Simulation summary

formula; space group; case; functional; remark; result; measured
Tl2Mn2VTe6; No. 12; -; r²SCAN+rVV10; -; formation energy -0.42 eV per atom; -
Nd3Si2O8Cl; No. 62; -; r2SCAN; -; volume 14.7 Å³ per atom; volume 14.52 Å³/atom (diffraction)
Fe3NiN; Pm-3m; -; r2SCAN; -; "plasma frequency 3.66 eV; rms Fermi velocity 2.76 ×10⁵ m/s; resistivity times mean free path 11.1 ×10⁻¹⁶ Ω m²; spin polarisation of current -8 %"; -
Cs2MnVBr6; Fm-3m; -; r²SCAN+U+rVV10; -; "mean Bader charge (Cs) 0.85 e; mean Bader charge (Mn) 1.39 e; mean Bader charge (V) 1.36 e; mean Bader charge (Br) -0.74 e"; -
Ba3Cu2Sc2O5S2; No. 139; -; r2SCAN; -; mean electron effective mass 0.49 electron masses; -
double perovskite barium nickel tungstate; -; neutral Ni vacancy (V_{Ni}), at the Ni-rich extreme; r²SCAN+U; -; formation energy 4.82 eV; -
double perovskite Mn2CrSbO6; -; -; HSE06; -; "electronic permittivity 4.46; refractive index 2.11; birefringence 0.006; reflectance below the gap 0.128; electronic polarisability 13.6 Å³ per formula unit"; -
Al6As5Sb; No. 6; -; PBEsol; -; volume 23.9 Å³ per atom; -
Y3Au3Bi4; No. 220; Sn incorporated on the Bi sublattice (Sn_{Bi}), optimal growth conditions for forming the defect; r²SCAN+rVV10 with HSE06 band edges; -; formation energy with Fermi level in mid gap 0.31 eV; -
K3BiO3; No. 217; -; r2SCAN; -; "shear modulus 16 GPa; Young's modulus 40 GPa"; -
WRuAl; No. 63; -; r2SCAN; metallic, and in good metals electrons carry most of the heat; "bulk over shear modulus 1.83; longitudinal sound speed 5.94 km/s; transverse sound speed 3.34 km/s; mean sound speed 3.72 km/s; Debye temperature 456 K; minimum lattice thermal conductivity 1.2 W/(m K)"; -
CrCmO4Cl; No. 12; -; r2SCAN; -; "electron density of states mass 3.0 m_e; effective density of conduction states at 300 K 1.3e+20 per cm³; distance to the next conduction band of its spin 0.06 eV; hole mass 2.0 m_e; hole density of states mass 10 m_e; effective density of valence states at 300 K 8.1e+20 per cm³"; -
Ba2CoSi; No. 160; -; PET-OMat-S (machine-learned potential); without LO-TO splitting; highest zone-center phonon frequency 285 cm⁻¹; -
Ba4CaH10; R-3m; -; r2SCAN; -; "hole mass (in the ab plane) 0.57 m_e; hole mass (along c) 1.9 m_e"; -
D88 Zr5Si3; -; Fe incorporated on the Si sublattice (Fe_{Si}), 1 in every 12 substituted; r²SCAN+rVV10; -; "density of states within about 0.4 eV of the Fermi level 0.574 states/eV per atom; spin polarisation near the Fermi level 0.60 %; net spin moment of the cell 2.588 μB; largest spin moment on one atom 2.704 μB"; -
VRh3Al2; No. 123; -; r²SCAN with spin–orbit coupling; -; "magnetic anisotropy constant 0.12 MJ/m³; magnetic anisotropy energy 0.062 meV per magnetic atom"; -
Janus SnSeS; -; S on the Sn site (S_{Sn}), optimal growth conditions for forming the defect; r²SCAN+rVV10 with HSE06 band edges; further charges may be stable; formation energy with Fermi level at valence band top (charge 0) 1.52 eV; -
BaCr2AsO10; No. 2; -; r2SCAN; -; "gap slope with pressure -16.1 meV/GPa; calculated gap slope with log volume 0.55 eV; calculated least direct gap slope with log volume 0.42 eV; hydrostatic bulk modulus 34.1 GPa"; -
Sr2ZnO3; No. 62; N incorporated on the O sublattice (N_{O}), Wyckoff site 4c, atomic coordinates 0.02, 0.25, 0.4; r²SCAN with HSE06 band edges; -; "transition level above valence band (0/-1) 2.24 eV; transition level below conduction band (0/-1) 2.05 eV"; -
2H-MoS2; P63/mmc; S vacancy; r²SCAN+rVV10 with HSE06 band edges; -; "transition level above valence band (0/-1) 0.96 eV; transition level below conduction band (0/-1) 0.51 eV"; -
Tl3VS4; I-43m; -; r²SCAN+rVV10; without LO-TO splitting; highest zone-center phonon frequency 472 cm⁻¹; -
K2Te (potassium telluride); No. 129; -; PBEsol+D3; -; calculated band gap 1.83 eV; -
Zr5VAu2; P-4m2; -; r2SCAN; -; "shear modulus 61.7 GPa; Young's modulus 159 GPa; Poisson ratio 0.29; density 9.35 g/cm³; hydrostatic bulk modulus 126 GPa; universal anisotropy index 0.26"; -
W5Sb4; No. 87; -; r2SCAN; -; resistivity times mean free path along worst axis 27.1 ×10⁻¹⁶ Ω m²; -
Sr2BiGaTe5; No. 36; -; r²SCAN+rVV10; -; "nearest neighbours (Ga–Te) 2.58 Å; nearest neighbours (Bi–Te) 2.98 Å; nearest neighbours (Sr–Te) 3.34 Å"; -
ThSbSe; No. 129; -; r²SCAN+rVV10; -; "density 9.02 g/cm³; energy above competing phases 26 meV/atom; cohesive energy 5.42 eV/atom; states at Fermi level 0.43 per eV per atom"; -
OsAgO4; No. 82; -; PBEsol; -; lowest optical phonon at the zone centre (negative if imaginary) 51.76 cm⁻¹; -
Ba2InAsO6; No. 225; -; SevenNet-0 (machine-learned potential); -; "longitudinal speed of sound in a polycrystal 5.822 km/s; transverse speed of sound in a polycrystal 3.319 km/s; elastic Debye temperature 457.8 K"; -
UNBr (uranium nitride bromide); No. 129; -; r²SCAN+rVV10; -; "nearest neighbours (U–N) 2.29 Å; nearest neighbours (U–Br) 3.23 Å"; -
ZrS2 (zirconium disulfide); No. 227; at a temperature of 600 K; r2SCAN; -; "frequency below which heat is carried in 100 nm grains (50%) 50 cm-1; frequency below which heat is carried in 100 nm grains (90%) 97 cm-1"; -
Rb2PdP2; No. 63; at a temperature of 300 K; r²SCAN+rVV10; -; "median free path (heat carriers) 9.1 nm; median speed (heat carriers) 1.6 km/s; median lifetime (heat carriers) 5.6 ps"; -
Rb2HgAsI6; No. 225; -; G₀W₀@r²SCAN; -; "narrowing of the bands at the Fermi level by G0W0 from r2SCAN -5 %; occupied bandwidth by G0W0 from r2SCAN 6.10 eV; quasiparticle weight Z at the Fermi level by G0W0 from r2SCAN 0.697"; -